## fluorite-type nickel disilicide, at 12 GPa
PET-MAD-S 1.6 (machine-learned potential) results
average volume per atom: 12.1 Å³ per atom
experiment: NiSi2 (Fm-3m) at ambient pressure: volume 13.17 Å³/atom (diffraction)

## tetragonal strontium manganese oxide (SrMnO<sub>2</sub>) (space group I-42d)
r²SCAN+U results
average volume per atom: 15.3 Å³ per atom

## monoclinic manganese chromium vanadium telluride (Mn<sub>2</sub>CrVTe<sub>4</sub>) (space group C2/c)
r2SCAN results
average volume per atom: 23.9 Å³ per atom

## monoclinic lanthanum niobium selenide (LaNbSe<sub>4</sub>) (space group C2/c)
PBEsol results
average volume per atom: 25.7 Å³ per atom

## cubic intermetallic W<sub>3</sub>Cu (space group Pm-3m)
LDA results
average volume per atom: 14.3 Å³ per atom

## tetragonal protactinium nickel arsenide (Pa<sub>3</sub>NiAs<sub>6</sub>) (space group P4/nmm)
r2SCAN results
average volume per atom: 20.3 Å³ per atom

## monoclinic Pb<sub>4</sub>SBr<sub>6</sub> (space group Cm)
r²SCAN+rVV10 results
average volume per atom: 30.5 Å³ per atom

## sulvanite-type copper niobium sulfide
PBEsol results
average volume per atom: 20.0 Å³ per atom
experiment: volume 20.80 Å³/atom (294 K, diffraction)

## triclinic lithium copper manganese oxide (LiCuMn<sub>3</sub>O<sub>12</sub>) (space group P1)
PBE results
average volume per atom: 17.7 Å³ per atom

## tetragonal lithium strontium calcium hydride (Li<sub>2</sub>SrCaH<sub>6</sub>) (space group P4/mmm)
r²SCAN+rVV10 results
average volume per atom: 10.1 Å³ per atom

## orthorhombic magnesium ferrite (MgFe<sub>2</sub>O<sub>4</sub>) (space group Cmcm)
r²SCAN+rVV10 results
average volume per atom: 9.6 Å³ per atom
experiment: MgFe2O4 (P4122): volume 9.98 Å³/atom (diffraction)

## orthorhombic rubidium lutetium bromide (RbLuBr<sub>4</sub>) (space group Cmc2<sub>1</sub>)
PBE results
average volume per atom: 38.7 Å³ per atom

## Rb3MnH5 (space group I4/mcm)
r2SCAN results
average volume per atom: 20.9 Å³ per atom

## anatase (titanium dioxide), started as anatase
MACE-MPA-0 (machine-learned potential) results
average volume per atom: 11.8 Å³ per atom
experiment: volume 11.35 Å³/atom (298 K, diffraction)

## orthorhombic intermetallic Pd<sub>3</sub>Zn<sub>4</sub> (space group Immm)
r²SCAN+rVV10 results
average volume per atom: 13.7 Å³ per atom

## cubic InIr2Er (space group Fm-3m, No. 225)
r2SCAN results
average volume per atom: 17.8 Å³ per atom